α-Al4SiC4 by HSE06 => calculated minimum vertical gap between the valence and conduction bands 2.23 eV [observed: smallest direct gap 3.2 eV (hexagonal wurtzite-type Al4SiC4, phase modulated spectroscopic ellipsometry)]
BiWO4F [No. 12] by HSE06 => calculated minimum vertical gap between the valence and conduction bands 5.51 eV, bandgap calculated with spin–orbit coupling (SOC) 4.77 eV, calculated min. direct gap (incl. SOC) 4.88 eV
RaPb3Se4 [No. 65] by r2SCAN+rVV10 => calculated minimum vertical gap between the valence and conduction bands 1.10 eV, bandgap calculated with spin–orbit coupling (SOC) 0.38 eV
Ga4VO8 [C2/m] by HSE06 => calculated minimum vertical gap between the valence and conduction bands 3.19 eV